First-principles data

## Pu(TeO₃)₂ (P2₁/c)
hybrid DFT (HSE06) results
calculated minimum vertical gap between the valence and conduction bands: 2.84 eV

## B2 YbRu
DFT (r2SCAN) results
volume: 18.5 A^3/atom

## Rb₂KSnBr₅ (Cmc2₁), 119Sn nuclear gamma resonance (NGR) spectrum
r²SCAN+rVV10 results
Sn Mössbauer isomer shift with respect to CaSnO₃ or SnO₂: 4.05 mm/s
tin quadrupole splitting Δ: -0.49 mm/s
tin electric field gradient (Vzz): 5.66 ×10²¹ V/m²
electric field gradient asymmetry η at the tin nucleus: 0.51

## ZnVP2S6 (C2)
r²SCAN+rVV10 results
bulk elastic modulus: 37 GPa

## SrNi₂ (C2/m)
DFT (r2SCAN) results
remark: metallic, and in good metals electrons carry most of the heat
K/G: 2.55
P-wave velocity VP: 4.19 km/s
sound velocity vT (shear mode): 2.12 km/s
average sound speed v_avg: 2.38 km/s
T_Debye: 264 K
minimum lattice thermal conductivity: 0.65 W/m·K

## Ti4Pt3Cu4 (Immm)
DFT (r2SCAN) results
DOS at EF with SOC: 0.56 per eV per atom
cohesive energy per atom with spin-orbit coupling (SOC): 5.07 eV per atom

## orthorhombic molybdic anhydride
hybrid DFT (HSE06) results
calculated minimum vertical gap between the valence and conduction bands: 4.23 eV
calculated Eg^SOC: 3.28 eV
measured: band gap 3.0 eV (orthorhombic layered); MoO3 (orthorhombic alpha-MoO3, Pnma): smallest direct gap 3.2 eV (nanostructure, diffuse reflectance spectroscopy)

## C₅H₁₂N₂S (C2/c)
r²SCAN+rVV10 results
b-axis hole mass mh,b: 1.0 m₀
hole effective mass mh* at 4° to the [101] axis: 1.5 m₀
m* of holes at 25° from the a-axis: 8.9 m₀

## Ba₄CaCu₂O₆(CO₃) (Amm2)
r²SCAN+U results
absolute value of the nuclear quadrupole coupling constant of calcium: 1.57 MHz
highest pure quadrupole resonance frequency of calcium: 0.316 MHz
carbon electric field gradient (Vzz): 3.19 ×10²¹ V/m²
electric field gradient asymmetry η at the carbon nucleus: 0.02

## MgGa₂GeN₄ (Pm), using the MgAl₂GeN₄ cell parameters
hybrid DFT (HSE06) results
calculated lowest direct bandgap: 3.275 eV

## IrZn (P6̄m2), (0001) facet, slab: large
DFT (r2SCAN) results
N adsorption energy (r2SCAN): -0.98 eV
O adsorption energy (r2SCAN): -0.08 eV
nitrogen adsorption energy minus oxygen adsorption energy with the r2SCAN meta-GGA functional: -0.90 eV

## SrIn₂O₄ (001) [Pnma] on top of SnO₂ (100) [P4₂/mnm]
r²SCAN+rVV10 with HSE06 band edges results
valence-band edge of SrIn₂O₄ above that of SnO₂: 1.13 eV
conduction-band edge of SrIn₂O₄ above that of SnO₂: 1.77 eV